Simulation summary

According to r2SCAN+rVV10, the (10-10) surface of BaTaSe3 in P63/mmc (ending in Se over Ba) has a work function of 3.2 eV.
According to r2SCAN, Fe4Ga2O9 in C2/m has a density of 5.15 g/cm³, an energy above competing phases of 45 meV/atom and a cohesive energy of 5.10 eV/atom.
At the r2SCAN level, Al16Pd7Sc6 in Fm-3m, no. 225 shows a nearest neighbours (Pd–Al) of 2.53 Å and a nearest neighbours (Sc–Al) of 2.95 Å.
According to r2SCAN, HfZr3Au2 in P4mm has a field gradient's asymmetry (Hf) of 0.00.
At the r2SCAN level, CuF6KRu in C2, no. 5 shows a net magnetic moment of 0.2 μB per atom.
At the vdW-DF-cx level, CaO2 in Pna21 (-3% biaxial strain in the (001) plane) shows a calculated band gap of 3.5 eV.
According to r2SCAN, Ag6Mg5Sn in Cmmm, no. 65 has a permittivity at 633 nm (ε1) of -14 and a permittivity at 633 nm (ε2) of 22.
According to r2SCAN shifted to the HSE06 gap, AmFr2O4 in I4/mmm, no. 139 has a calculated onset above band gap of 0.16 eV, an onset of direct absorption at 10 per μm of 2.20 eV and an efficiency of an ideal solar cell 0.5 μm thick by direct absorption of 23.7 %.
According to HSE06+SOC, GaP0.5Sb0.5/AlP0.8125Sb0.1875, pseudomorphic on AlP0.8125Sb0.1875(110) has a calculated first layer's gap of 0.834 eV.
According to r2SCAN, CsCu2Se4Ta in Ama2, no. 40 has a formation energy of -0.9 eV per atom.
According to r2SCAN+U, Ba2NpMoO6 in I4/m has a formation energy of -3.1 eV per atom.
According to r2SCAN, Sc4MgGa3 in R-3m has a mean Bader charge (Sc) of 1.32 e, a mean Bader charge (Mg) of 1.27 e and a mean Bader charge (Ga) of -2.19 e.
At the HSE06 level, AuZn in P4/nmm, no. 129 shows a density of states within about 0.4 eV of the Fermi level of 0.269 states/eV per atom.
According to r2SCAN+U, CaFe(SO4)2 in C2/m has a density of 3.14 g/cm³.
At the r2SCAN+U level, Ba4MnO12Sb3 in Im-3m, no. 229 shows a nearest neighbours (Sb–O) of 1.98 Å, a nearest neighbours (Mn–O) of 2.17 Å and a nearest neighbours (Ba–O) of 2.94 Å.
According to r2SCAN+rVV10, C20H8S2 in P21/c has an electron density of states mass of 11 m_e, an effective density of conduction states at 300 K of 8.8e+20 per cm³, a distance to the next conduction band of 0.00 eV, a hole mass of 2.6 m_e, a hole density of states mass of 7.6 m_e and an effective density of valence states at 300 K of 5.3e+20 per cm³.
At the r2SCAN level, delafossite copper gallium oxide in R-3m, no. 166 shows a gap slope with pressure of 26.3 meV/GPa, a calculated gap slope with log volume of -4.38 eV, a calculated least direct gap slope with log volume of -5.40 eV and a hydrostatic bulk modulus of 167 GPa. Experiment gives it a bulk modulus of 202 GPa (delafossite, powder).
At the r2SCAN level, Al2CuMn in P4/mmm, no. 123 shows a shear modulus of 66.8 GPa, a Young's modulus of 168 GPa, a Poisson ratio of 0.26, a density of 5.39 g/cm³, a hydrostatic bulk modulus of 116 GPa and a universal anisotropy index of 2.0.
According to r2SCAN+rVV10, K2RbTaTe4 in I-42m, no. 121 has an energy above hull of 26 meV/atom, a cohesive energy of 3.56 eV/atom, a density of 4.54 g/cm³ and a formation energy with spin-orbit coupling of -0.926 eV/atom.
At the r2SCAN level, Co6PaSi4 in P-6m2, no. 187 shows a states at Fermi level with spin-orbit coupling of 0.43 per eV per atom.
According to vdW-DF, P substituting for Te in TaWS2Te2 in P-6m2 (1 in 8) has a density of states within about 0.4 eV of the Fermi level of 0.527 states/eV per atom.
At the mBEEF level, a neutral gallium vacancy (V_Ga) (3-fold site) in Al4Ga2N3P3 in P3m1, no. 156 (48 atoms per supercell) (remark: doubtful: the moment doesn't fit the electron count, so bands are partly filled on this k-mesh) shows a net spin moment of the cell of 2 μB and a largest spin moment on one atom of 0.484 μB.
At the r2SCAN level, Hf3O12SiTi2 in I4_1/a, no. 88 (element: Ti) shows a mean screening shift of Ti 2p3/2 of 1.90 eV.
At the r2SCAN+rVV10 level, C10H6N4O4S2 in P2_1/c, no. 14 shows a mean electron effective mass of 3.20 electron masses.